DFT results

GdGa₀.₁₂₅Sc₀.₈₇₅O₃ (Pnma), random solid solution / r2SCAN / E_f: -3.69 eV per atom
AuAsTe (Pca2₁) / r²SCAN+rVV10 and r²SCAN / stiffness coefficient c11: 29.9 GPa / stiffness coefficient c12: 20.6 GPa / stiffness coefficient c13: 30.5 GPa / stiffness coefficient c22: 149 GPa / stiffness coefficient c23: 24.3 GPa / stiffness coefficient c33: 121 GPa
In₂Au₂Sr (I4/mmm) / r2SCAN / mean atomic volume: 24.9 Å^3/atom [measured: In2Au2Sr (Pnma): volume 24.10 Å³/atom (273 K, diffraction)]
Cu₂Pt₆B (Fm-3m) / r2SCAN / electronic density of states N(E_F) with SO coupling: 0.75 per eV per atom / spin-orbit-corrected cohesive energy E_coh: 5.11 eV per atom
Si₂N₂O(110) (Cmc2₁)/InBr(010) (Cmcm) interface / r²SCAN+rVV10 with HSE06 band edges / valence band step from the substrate to the film: -2.02 eV / conduction band step from the substrate to the film: 3.32 eV
Ir₃NiLa₆ (P2₁/m) / r2SCAN / mean atomic volume: 29.0 Å^3/atom
Mg2Au6ZnAl (P-1) / r2SCAN / unscreened plasma frequency: 6.49 eV / Fermi-surface rms average of v_F: 10.2 ×10⁵ m/s / ρλ: 12.5 ×10⁻¹⁶ Ω m² / lowest plasma frequency ω_p: 5.74 eV / maximum Drude plasma frequency: 7.05 eV / ρ × λ (best axis): 11.0 ×10⁻¹⁶ Ω m²
NaAg3HfS4 (P-43m), Ca substituting for Na, 1 in 4 / r2SCAN / cell parameter a: 6.117 Å / mean distance between the dopant and its 4 nearest neighbours: 2.799 Å / relative change in volume per atom: 0.482 %
MgSO₄ (Cmcm), Cu substituting for Mg (Cu_Mg) / r²SCAN with HSE06 band edges / zero-phonon line energy E_ZPL for capture of a hole by the defect with charge -1: 3.95 eV / lattice reorganization energy λ (h⁺ capture, initial q = -1): 1.05 eV / average phonon energy for hole capture in charge state -1: 91 meV / lower bound to the Huang-Rhys S factor for hole capture at a centre in charge state -1: 11.5 / classical activation barrier to radiationless hole capture at a centre of charge -1: 2.01 eV / PL band maximum ħω_max for radiative capture of a VBM hole in charge state -1: 2.90 eV
Fe₂Pb₂MgS₅ (R3m) / PET-OMat-S (machine-learned potential) / lowest optical phonon frequency at Γ (imaginary shown as negative): 36.10 cm⁻¹
BiMg₂O₆As (Cmcm) / r2SCAN / As–O nearest-neighbor distance: 1.66 Å / Mg–O nearest-neighbor distance: 1.95 Å / Bi–O nearest-neighbor distance: 2.22 Å
FeBaN₂(110) (Cmce), terminated by BaN over N / r2SCAN / outward displacement of the outermost Ba atoms relative to the slab centre: -0.06 Å / outward displacement of the outermost N atoms relative to the slab centre: -0.36 Å
rhombohedral perovskite GaLaO₃, O vacancy defect (Vac_O) / DD-RSH-CAM / trap level E_t − E_v (2+/+): 4.07 eV / trap depth E_c − E_t (2+/+): 2.43 eV / trap level E_t − E_v (+/0): 4.19 eV / trap depth E_c − E_t (+/0): 2.31 eV / trap level E_t − E_v (0/2−): 5.81 eV / trap depth E_c − E_t (0/2−): 0.69 eV
Al₅LiSe₈ (P-42m) / HSE06 / calculated direct band gap: 3.04 eV / calculated SOC-corrected band gap: 2.71 eV
LaAg8Te6 (R-3) / r²SCAN+rVV10 / electronic density of states N(E_F) with SO coupling: 0.30 per eV per atom
Bi₂Ge₂O₇ (C2/m) / r2SCAN (remark: has imaginary modes) / phonon ω_min (imaginary modes negative): -60 cm⁻¹ / maximum phonon frequency: 945 cm⁻¹ / highest long-wavelength LO phonon frequency ω_LO: 945 cm⁻¹
Ag (Im-3m) / LDA / D(E) averaged from about 0.2 eV below to about 0.2 eV above E_F: 0.272 states/eV per atom / Fermi velocity averaged over the Fermi surface: 13.90 10⁵ m/s / elastic modulus C11: 128.0 GPa / elastic modulus C12: 139.7 GPa / elastic modulus C44: 72.87 GPa
SnNi₂Ti₂ (P4₂/mnm) / r2SCAN / F_vib(50 K): 34 meV atom⁻¹ / F_vib(100 K): 31 meV atom⁻¹ / F_vib(200 K): 16 meV atom⁻¹ / F_vib(298 K): -11 meV atom⁻¹ / F_vib(600 K): -134 meV atom⁻¹ / F_vib(1000 K): -357 meV atom⁻¹
Ti₃CBi (Cmcm) / r2SCAN / average Bader charge of Ti: 1.20 e / average Bader charge of C: -2.25 e / average Bader charge of Bi: -1.35 e
MgGeO₃ (P2₁/m), -3% uniaxial strain along [010] / HSE06+D3 / calculated energy band gap: 5.44 eV [measured: unstrained MgGeO3 (Pbca): optical gap 5.68 eV (polycrystal, 295 K, diffuse reflectance)]
low quartz (SiO₂), complex of F substituting for O and P substituting for Si (F_O–P_Si) / HSE06 / total spin moment for q = 0: 0 μ_B
AgCu₂La₃ (P4/mmm) / r2SCAN / B_0: 55 GPa
AlSiAsSe (P3m1), at 600 K / r²SCAN+rVV10 / 50% quantile of the κ_L-weighted phonon frequency distribution: 69 cm⁻¹ / 90% quantile of the κ_L-weighted phonon frequency distribution: 127 cm⁻¹
Ta₂PbBaS₆ (P4/mmm) / HSE06 / calculated energy band gap: 0.00 eV